[DFT (r2SCAN)] Ca4LaZn5 [P4/mmm]: density of states at the Fermi energy = 0.68 per eV per atom
[DFT-PBEsol] AgRh2Ge [P4/mmm, #123] (remark: without LO-TO splitting): highest Γ-point phonon frequency = 272 1/cm
[DFT-PBEsol] IrSr3BaS6 [R-3c, #167] (remark: doubtful: the average over energy may be far from the value at the Fermi level itself, and can even change the other way): density of states within about 0.4 eV of the Fermi energy = 0.536 states/eV per atom
[r2SCAN+D4] K2O2 [Cmce]: volume per atom = 18.6 A^3/atom [experiment: volume = 19.10 Å³/atom (diffraction)]
[r2SCAN+rVV10] ZnCaBr4 [Cmcm, #63]: E_form = -1.62 eV per atom
[r2SCAN+rVV10] In5AlAs6 [P3m1]: volume per atom = 27.2 A^3/atom
[DFT (r2SCAN)] Mo2BiS2 [P21/m, #11]: elastic constant C46 = 7.5 GPa
[r2SCAN+U] Ho2CuS2O14Te2 [P-1, #2] (remark: 4f levels left out): calculated E_gap = 2.69 eV
[DFT (r2SCAN)] ordered Ga0.625Al0.375As [P-4m2, #115], Te dopant on an As site (next to 1 Al and 3 Ga), sublattice concentration 1/32: cell length a = 8.058 Å, lattice constant c = 5.693 Å, mean dopant-site bond length (CN = 4) = 2.698 Å, per-atom volume change ΔV/V0 = 1.312 %
[r2SCAN+U] paramontroseite VO2 [Pnma], at 300 K: third-order force as a percentage of the second-order force for classical thermal displacements = 14, percentage contribution of four-phonon processes to the scattering of heat-carrying phonons = 5, 100 × κC/(κP + κC) = 4
[hybrid DFT (HSE06)] AgTlO2 [R-3m, #166], temperature: 300: lattice thermal conductivity along the most conductive direction at 300 K from the Boltzmann transport equation with HSE06 = 11.60 W/m-K, isotropic average of κl at 300 K in the absence of isotopic disorder (HSE06 Boltzmann transport calculation) = 8.24 W/m-K, HSE06-BTE ratio of four-phonon to total scattering for heat-conducting modes at T = 300 K = 18.5 %, thermal-conductivity-weighted median phonon mean free path at 300 K from HSE06 BTE calculations = 45.8 nm, κL along a at 300 K (HSE06, BTE) = 6.52 W/m-K, BTE-calculated LTC along the b axis at 300 K using HSE06 = 6.52 W/m-K
[r2SCAN + SOC] MgGa2SiN4 [I-42m], holes: maximum power factor divided by relaxation time at 300 K = 26 ×10¹⁰ W/(m K² s), maximum power factor divided by relaxation time at 600 K = 59 ×10¹⁰ W/(m K² s), maximum power factor divided by relaxation time at 900 K = 72 ×10¹⁰ W/(m K² s)
[DFT (r2SCAN)] Nb4C2AsP [P-6m2, #187]: mean Nb Bader volume = 12.3 Å^3, mean C Bader volume = 11.9 Å^3, mean As Bader volume = 20.4 Å^3, mean P Bader volume = 18.8 Å^3
[r2SCAN+U] CoMn(PO4)2 [P21/m], at 300 K: κL along a = 5.9 W/m-K, κL along b = 6.4 W/m-K, κ_lat (c axis) = 5.4 W/m-K
[DFT (r2SCAN)] Zn2Pt9Hf [P4/mmm, #123]: Hf 5d electron count per atom (filled states) = 3.0, DOS-weighted average of E − EF over occupied Hf 5d states = -3.79 eV, Pt 5d electron count per atom (filled states) = 9.0, DOS-weighted average of E − EF over occupied Pt 5d states = -3.41 eV, Zn 3d electron count per atom (filled states) = 10, DOS-weighted average of E − EF over occupied Zn 3d states = -7.02 eV
[PBEsol+DMFT] CrCuBaTe3 (010) [P21/m, #11], 6.3 Å thick layer: calculated E_gap = 0.00 eV
[r2SCAN+SOC] Ti3NbMn4 [Pmmm], V substituting for Ti (14-fold site), 1 in 12: density of states within about 0.4 eV of the Fermi energy = 0.962 states/eV per atom
[hybrid DFT (HSE06)] Ba2GdO3Br [P4/nmm]: calculated direct band gap = 4.67 eV
[DFT (r2SCAN)] Sc3B4C (203) [C2/m, #12]: surface formation energy = 2.12 J/m²
[DFT (r2SCAN)] GaInSr [Imm2, #44]: E_form = -0.56 eV per atom
[a dielectric-dependent hybrid + SOC] KxNa1−xTaO3 (x = 0.5)/potassium tantalate heterostructure, pseudomorphic on K0.5Na0.5TaO3(001): hole barrier from K0.5Na0.5TaO3 into KTaO3 = 0.005 eV, calculated bandgap of K0.5Na0.5TaO3 = 3.946 eV, calculated bandgap of KTaO3 = 3.824 eV
[DFT (r2SCAN)] LaPd2ZnAl [I-4m2]: ratio of absorption cross-section to particle volume for a small sphere suspended in water at wavelengths of 400 to 700 nm = 26 μm²/μm³, ratio of absorption cross-section to particle volume for a small sphere suspended in water at wavelengths of 700 to 1350 nm = 3.8 μm²/μm³
[r2SCAN+U] Ni3Li3IO8 [R-3m, #166]: maximum local spin magnetic moment μ_spin within a sphere = 1.68 μB
[DFT (r2SCAN)] NiZrSi2 [Pmma, #51], keeping the ZrTiSi2 lattice: density of states within about 0.4 eV of the Fermi energy = 0.388 states/eV per atom
[r2SCAN+U+rVV10] RhCoRbCl6 [C2, #5]: spin splitting between the valence band edges = 0.04 eV, spin splitting between the conduction band edges = 0.00 eV
[DFT (r2SCAN)] Tb2GeTaN5 [Cmc21, #36]: electron effective mass along [100] = 0.19 m_e, electron m* (∥ c) = 0.71 m_e, electron effective mass along the b axis = 1.0 m_e
[r2SCAN+rVV10] NpU2Tl3Se6 [C2/m, #12]: absolute value of the spin moment μS at the U site (SOC included) = 2.48 μB, absolute value of the spin moment μS at the Np site (SOC included) = 3.63 μB, total spin moment M_spin with spin–orbit coupling (SOC) = 9.64 μB per formula unit
[DFT (r2SCAN)] RuScY [I4mm, #107]: PDOS(EF) of yttrium 4d orbitals per eV per atom of Y = 0.42, PDOS(EF) of scandium 3d orbitals per eV per atom of Sc = 0.26, PDOS(EF) of ruthenium 4d orbitals per eV per atom of Ru = 0.18
[PBEsol on HSE06 bands + SOC] GaAuHf [F-43m, #216]: electron mobility averaged over all directions at 300 K = 328.4 cm²/Vs, average electron mobility in the strained plane at 300 K = 328.4 cm²/Vs, out-of-plane component of the electron mobility μn under in-plane strain (300 K) = 328.4 cm²/Vs, μh (300 K, directional average) = 78.88 cm²/Vs, average μh in the strain plane at 300 K = 78.88 cm²/Vs, hole mobility μh normal to the plane of strain at 300 K = 78.88 cm²/Vs
[r2SCAN+rVV10] BiSbS3, ultrathin sheet: effective mass of electrons = 0.18 m_e
[DFT (r2SCAN)] rock salt ZnSe (100), terminated by ZnSe over ZnSe: WF = 5.32 eV [experiment: ZnSe (F-43m): work function = 4.84 eV]
[RPA+ on HSE06's orbitals] tetragonal TiSrO3, diffusion of interstitial N, -1 charge state (remark: this method missed its lab check): E_mig for diffusion in three dimensions = 1.20 eV